First-principles data

With r2SCAN, we obtain for Sr3RuO6 (#148) a mean phonon frequency (Sr) of 142 cm-1, a mean phonon frequency (Ru) of 262 cm-1 and a mean phonon frequency (O) of 375 cm-1.

Calculations on Rb2In2As2O (#12) with r2SCAN+rVV10 yield a mean phonon frequency (Rb) of 77 cm-1, a mean phonon frequency (In) of 133 cm-1, a mean phonon frequency (As) of 144 cm-1 and a mean phonon frequency (O) of 292 cm-1.

With r2SCAN, we obtain for MnSc2S4 (C2/m) a mean phonon frequency (Mn) of 134 cm-1, a mean phonon frequency (Sc) of 215 cm-1 and a mean phonon frequency (S) of 238 cm-1.

With r2SCAN+rVV10, we obtain for CaAgBi (#186) a mean phonon frequency of 106 cm-1, a Debye temperature of the mean phonon frequency of 203 K, a widest phonon gap of 0 cm-1, a zero point energy of 19.7 meV/atom and an isochoric specific heat at 298 K of 0.204 J/(g K). Measurements on CaAgBi (P63mc) find a Debye temperature of 185 K (single crystal, calorimetric, low-temperature Cp/T fit with T^3 and T^5 terms).

Calculations on Sr4CoNbO8 (#65) with r2SCAN+U yield a mean phonon frequency (Sr) of 143 cm-1, a mean phonon frequency (Co) of 330 cm-1, a mean phonon frequency (Nb) of 274 cm-1 and a mean phonon frequency (O) of 407 cm-1.

Calculations on CaNb2O6 (#12) with r2SCAN yield a mean phonon frequency (Ca) of 196 cm-1, a mean phonon frequency (Nb) of 264 cm-1 and a mean phonon frequency (O) of 436 cm-1.

With r2SCAN, we obtain for RbScCr2O8 (#12) a mean phonon frequency (Rb) of 66 cm-1, a mean phonon frequency (Sc) of 263 cm-1, a mean phonon frequency (Cr) of 451 cm-1 and a mean phonon frequency (O) of 430 cm-1.

With r2SCAN, we obtain for Ba2Ir3O9 (#197) a mean phonon frequency of 343 cm-1, a Debye temperature of the mean phonon frequency of 658 K, a widest phonon gap of 39 cm-1, a zero point energy of 63.8 meV/atom and an isochoric specific heat at 298 K of 0.271 J/(g K).

With r2SCAN+rVV10, we obtain for CmHBr2 (#194) a mean phonon frequency (Cm) of 96 cm-1, a mean phonon frequency (H) of 1025 cm-1 and a mean phonon frequency (Br) of 119 cm-1.

With r2SCAN, we obtain for CaAg2S2 (#164) a mean phonon frequency (Ag) of 71 cm-1, a mean phonon frequency (Ca) of 168 cm-1 and a mean phonon frequency (S) of 212 cm-1.

With r2SCAN+rVV10, we obtain for K2NbCl6 (#128) a mean phonon frequency (K) of 85 cm-1, a mean phonon frequency (Nb) of 181 cm-1 and a mean phonon frequency (Cl) of 163 cm-1.

With r2SCAN, we obtain for double perovskite Ba2TmRuO6 a mean phonon frequency (Ba) of 101 cm-1, a mean phonon frequency (Tm) of 149 cm-1, a mean phonon frequency (Ru) of 272 cm-1 and a mean phonon frequency (O) of 385 cm-1.

With r2SCAN, we obtain for BaB4Se7 (#31) a mean phonon frequency (Ba) of 74 cm-1, a mean phonon frequency (B) of 543 cm-1 and a mean phonon frequency (Se) of 172 cm-1.

Calculations on η2-CuAl with r2SCAN yield a mean phonon frequency (Cu) of 168 cm-1 and a mean phonon frequency (Al) of 258 cm-1.

Calculations on CoNb4S8 (#194) with r2SCAN yield a mean phonon frequency (Co) of 157 cm-1, a mean phonon frequency (Nb) of 204 cm-1 and a mean phonon frequency (S) of 297 cm-1.

Calculations on Rb2SrV4O12 (P4/nbm) with r2SCAN yield a mean phonon frequency (Rb) of 74 cm-1, a mean phonon frequency (Sr) of 127 cm-1, a mean phonon frequency (V) of 411 cm-1 and a mean phonon frequency (O) of 413 cm-1.